Values from experiment

Task: give the experimental result for AgC4ON2H3 (P21/c, 44 atoms per cell, 298 K, diffraction).
Answer: cell volume V 457.9 Å³

Task: give the experimental result for PrPt2B2C (tetragonal body-centred borocarbide, I4/mmm, Z = 2, single crystal, single-crystal X-ray diffraction).
Answer: cell volume V 158.5 Å³